According to r2SCAN meta-GGA, Li2Sn5 (space group P4/mbm, tetragonal) has a volume of 23.5 Å³ per atom. In the lab, it shows a volume of 23.56 Å³/atom (diffraction).
According to r2SCAN meta-GGA, TbOsB4 (space group Pbam, orthorhombic) has an elastic constant (C11) of 523 GPa, an elastic constant (C12) of 108 GPa, an elastic constant (C13) of 119 GPa, an elastic constant (C22) of 521 GPa, an elastic constant (C23) of 121 GPa and an elastic constant (C33) of 474 GPa.